Reported measurements

[measured] LaS (cubic, Fm-3m, 8 atoms per cell): cell volume = 200.6 Å³, or 25.08 Å³ per atom
[measured] TbCo4B4 (P42/nmc, 18 atoms per cell, 298 K): cell volume = 178.4 Å³, or 9.91 Å³ per atom
[measured] ErAuSn (F-43m, Z = 4, powder X-ray diffraction): cell volume = 288.1 Å³, or 24.01 Å³ per atom
[measured] Rb (bcc, Im-3m, 2 atoms per cell): cell volume = 178.5 Å³, or 89.23 Å³ per atom
[measured] YAu2 (MoSi2 type, I4/mmm, Z = 2): cell volume = 122.1 Å³, or 20.34 Å³ per atom
[measured] PuB6 (cubic, Pm-3m, 7 atoms per cell): cell volume = 69.93 Å³, or 9.99 Å³ per atom
[measured] InPr3C (cubic antiperovskite, Pm-3m, Z = 1): cell volume = 131.9 Å³, or 26.37 Å³ per atom
[measured] SrTiO3 (Pm-3m, 5 atoms per cell, single crystal): cell volume = 60.24 Å³, or 12.05 Å³ per atom
[measured] BaIn2Te4 (Cccm, Z = 4, single crystal, 298 K, single-crystal X-ray diffraction): cell volume = 1041 Å³, or 37.16 Å³ per atom
[measured] Cu3Al (DO_3, Fm-3m, 16 atoms per cell): cell volume = 199.2 Å³, or 12.45 Å³ per atom
[measured] PrCoGe (P4/nmm, Z = 2, diffraction): cell volume = 118 Å³, or 19.67 Å³ per atom
[measured] ZrO2 (cubic fluorite, Fm-3m, Z = 4, high-temperature phase): cell volume = 146.4 Å³, or 12.20 Å³ per atom